DFT results

According to hybrid DFT (HSE06), HfZrF$_{8}$ (P$\bar{4}$) has a calculated bandgap energy of 7.53 eV. Experimentally, unstrained ScN (Fm-3m) has a band gap of 0.9 eV. At the PBE0 level, ScN (P6$_{3}$mc) (lattice parameters set to GaN values) shows a calculated bandgap energy of 4.85 eV. Experiment gives Au (Fm-3m) at ambient pressure a band gap of 0 eV (a metal, no gap). At the PBE+SOC level, face-centered cubic Au (external pressure of 6 GPa) shows a calculated bandgap energy of 0.00 eV. At the hybrid DFT (HSE06) level, Hg$_{2}$S$_{2}$O$_{7}$ (C2/c) shows a calculated bandgap energy of 3.99 eV. According to hybrid DFT (HSE06), NaZn$_{3}$ScO$_{5}$ (P3m1) has a calculated bandgap energy of 3.30 eV. In the lab, ZnS0.5Te0.5 (alloy) shows a band gap of 2.36 eV. At the HSE06@PBE level, Zn2STe (P3m1) shows a calculated bandgap energy of 1.07 eV. At the optB86b-vdW level, Ho$_{2}$ScInO$_{6}$ (C2/m) (remark: 4f levels left out) shows a calculated bandgap energy of 2.84 eV. Experimentally, Ga0.5In0.5P (alloy, F-43m) has a band gap of 1.9 eV (298 K, direct, random alloy (disordered Ga/In)). At the PBE+SOC level, InGaP$_{2}$ (P4/mmm) shows a calculated bandgap energy of 0.00 eV. At the hybrid DFT (HSE06) level, RbBe$_{2}$F$_{5}$ (C2) shows a calculated bandgap energy of 9.60 eV. Measurements on CdTe (F-43m) at ambient pressure find a band gap of 1.5 eV (bulk). According to HSE03, zincblende CdTe (F$\bar{4}$3m) (external pressure of 1.5 GPa) has a calculated bandgap energy of 1.39 eV. At the r²SCAN+rVV10 level, NaMo2O4 (P-1) shows a calculated bandgap energy of 0.49 eV. At the r²SCAN0 level, NaTlSe$_{2}$ (R$\bar{3}$m) shows a calculated bandgap energy of 1.61 eV. Experiment gives MgGeN2 (Pna21) a band gap of 4.28 eV (film, optical transmittance). According to GW (G0W0 from PBE), MgGeN2 (R-3m) (+3% biaxial strain in the (0001) plane) has a calculated bandgap energy of 3.01 eV. At the GW (G0W0 from PBE) level, AlBP$_{2}$ (R3m) (+2% [11$\bar{2}$0] uniaxial strain) shows a calculated bandgap energy of 1.14 eV. Experiment gives Si3N4 (amorphous) at ambient pressure a band gap of 5.0 eV (approximate value). According to GFN1-xTB (tight binding), beta-Si$_{3}$N$_{4}$ (external pressure of 1.5 GPa) has a calculated bandgap energy of 4.91 eV. At the hybrid DFT (HSE06) level, NaTe$_{2}$O$_{4}$Cl (P4/mmm) shows a calculated bandgap energy of 1.38 eV.